Computed values

* Ca2Fe2O7 (Fd-3m): r2SCAN+U G-modulus 84.3 GPa, E 211 GPa, Poisson's ratio 0.25, crystallographic density D_x 4.13 g/cm³, modulus of hydrostatic compression 143 GPa, Ranganathan–Ostoja-Starzewski anisotropy index 0.13
* Rb2SrU2S7 (I4/mmm): r2SCAN+rVV10 magnitude of the Sr quadrupole coupling constant 1.89 MHz, highest-frequency Sr NQR line 0.314 MHz
* SrCaMg2Au4 (R-3m): r2SCAN meta-GGA 450 nm reflectance 62 %, 550 nm reflectance 63 %, 633 nm reflectance 64 %, 650 nm reflectance 67 %
* Y6MnSi2S14 (P3): r2SCAN meta-GGA vibrational Helmholtz free energy at 50 K 42 meV/atom, vibrational Helmholtz free energy at 100 K 39 meV/atom, vibrational Helmholtz free energy at 200 K 25 meV/atom, vibrational Helmholtz free energy at 298 K 1 meV/atom, vibrational Helmholtz free energy at 600 K -114 meV/atom, vibrational Helmholtz free energy at 1000 K -324 meV/atom
* Ba2MgO3 (C2/c): DD-RSH-CAM with spin-orbit coupling computed energy gap 6.5 eV
* RbCa2Cl5 (Immm): r2SCAN+SOC valence-band spin splitting Δ_v 0.00 meV, k-linear spin-splitting coefficient of the valence band 0.00 eV Å, conduction-band spin splitting 0.00 meV, conduction-band spin-splitting coefficient α 0.00 eV Å
* Mn3FeCr2(PO4)6 (P1): r2SCAN+U bulk modulus 151 GPa
* AgCuHgSiSe4 (I-4), mercury on the silver site, under the most favorable growth conditions for the defect: r2SCAN with HSE06 band edges (remark: further charges may be stable) E_f(q = +1, E_F = E_VBM) -0.49 eV, E_f(q = 0, E_F = E_VBM) 0.35 eV
* wurtzite BeO: vdW-DF-cx elastic modulus C33 465 GPa, elastic modulus C44 136 GPa, elastic modulus C66 155 GPa; vs measured: C33 491.6 GPa (wurtzite, 298 K, ultrasonic), C44 147.7 GPa (wurtzite, single crystal, 298 K, adiabatic), C66 167 GPa (from X-ray data)
* Y6Zn23 (Fm-3m): r2SCAN meta-GGA volume-normalised absorption cross-section of a small spherical particle in water over 400–700 nm 13 μm²/μm³, volume-normalised absorption cross-section of a small spherical particle in water over 700–1350 nm 3.8 μm²/μm³
* BeHgGe2As4 (I-42m): r2SCAN meta-GGA bulk modulus 68 GPa
* TaNb14Sb (P4/mmm): r2SCAN meta-GGA occupation n_5p per Sb atom 3.4, Sb 5p-band center vs. E_F (occupied states) -4.31 eV
* SrEuCu4O8 (I-4m2): HSE06 hybrid DFT formation energy per atom -1.3 eV/atom
* MgZnMoO4 (Imma): r2SCAN+U occupation n_3d per Zn atom 9.9, centre of gravity of the occupied Zn 3d states with respect to the top of the valence band -5.62 eV, occupation n_4d per Mo atom 3.8, centre of gravity of the occupied Mo 4d states with respect to the top of the valence band -4.08 eV, occupation n_2p per O atom 5.2, centre of gravity of the occupied O 2p states with respect to the top of the valence band -4.05 eV
* ScFeRh2 (P4/mmm): r2SCAN meta-GGA real permittivity ε′ at 633 nm 0.06, imaginary part of the relative permittivity at 633 nm 27
* Mg5CdS6 (C2/m), aluminum dopant on a magnesium site, Wyckoff site 2a, (x, y, z) = (0, 0, 0), atomic chemical potentials minimizing the defect formation energy: r2SCAN with HSE06 band edges formation energy ΔE_f with the Fermi level at the center of the bandgap 0.05 eV
* YHf3N3 (P2_1/m): r2SCAN meta-GGA formation energy per atom -1.7 eV/atom
* LaCd2HgSi (I4mm): GGA-PBEsol bulk modulus 77 GPa
* Ag9GaS6 (P1): HSE06+SOC intrinsic Seebeck coefficient at 600 K -593 uV/K, intrinsic Seebeck coefficient at 900 K -416 uV/K
* Ba5TeSe4 (Immm), electrons: HSE06+SOC 900 K Seebeck coefficient when doped to 1e+18 carriers per cubic centimeter -636 uV/K, 900 K Seebeck coefficient when doped to 1e+19 carriers per cubic centimeter -438 uV/K, 900 K Seebeck coefficient when doped to 1e+20 carriers per cubic centimeter -246 uV/K, 900 K Seebeck coefficient when doped to 1e+21 carriers per cubic centimeter -88 uV/K
* MgCuP (P63/mmc), Ga substituting for Mg, 12.5% Ga: GGA-PBEsol average DOS within approximately ±0.4 eV of the Fermi level 0.168 states/eV per atom
* Cd2FeGeO4 (P1): r2SCAN+U shifted to the HSE06 gap n(589 nm) at 41° from the b axis 2.88, principal refractive index at 589 nm (axis inclined 29° to c) 3.01, n(589 nm) at 16° from the a axis 3.76
* PbIn2SnCl6 (R3): r2SCAN shifted to the HSE06 gap+SOC refractive index at 589 nm (E ⊥ c) 2.29, n_c(589 nm) 2.47
* ordered Sn0.5Ge0.5F3 (C2/m): r2SCAN meta-GGA m_e*[010] 0.89 mₑ, electron effective mass at 15° from the c axis 0.93 mₑ, effective mass of conduction electrons along a direction inclined 15° to the reciprocal lattice vector a* 1.0 mₑ
* Dy3PbB (Pm-3m): r2SCAN meta-GGA crystallographic density D_x 9.26 g/cm³, E_hull (compound itself excluded from the hull) 35 meV/atom, DOS(E_F) 0.25 per eV per atom
* CdSO4·H2O (P2_1/c), 300 K: r2SCAN meta-GGA κ_ph 1.5 W/(m·K), κ_lat without phonon-isotope scattering 1.5 W/(m·K), lattice thermal conductivity κ_L for 100 nm grains 1.3 W/(m·K), lattice component of thermal diffusivity 0.68 mm²/s, heat capacity at constant volume (C_v) 2.21 MJ/(m³ K)
* KSr2Cr2F11 (I4/mmm): r2SCAN+U m_h* (ab plane) 12 mₑ
* Ta3N5 (Cmcm), Pm on Ta's site, site 4c at 0 0.2 0.25: r2SCAN with HSE06 band edges number of unpaired electrons outside 4f shells in charge state +2 0.00, number of unpaired electrons outside 4f shells in charge state +1 1, number of unpaired electrons outside 4f shells in charge state 0 0.00, number of unpaired electrons outside 4f shells in charge state -2 0.00
* CaMnGe2O7 (C2), neutral argon interstitial defect, supercell of 33 atoms: PBEsol+U total spin magnetic moment of the cell 9 Bohr magnetons, maximum atom-resolved spin moment 3.124 Bohr magnetons
* ordered Cd0.5Zn0.5S (P-4m2): HSE06 hybrid DFT computed minimum vertical gap between the valence and conduction bands 2.52 eV, computed band gap including spin-orbit coupling 2.49 eV, crystallographic density D_x 4.45 g/cm³, E_hull (compound itself excluded from the hull) 18 meV/atom
* CsKWBr6 (F-43m): PET-OMat-S (machine-learned potential) formation energy per atom -1.2 eV/atom
* C15H15BrO3 (P2_1): r2SCAN+rVV10 formation energy per atom -0.2 eV/atom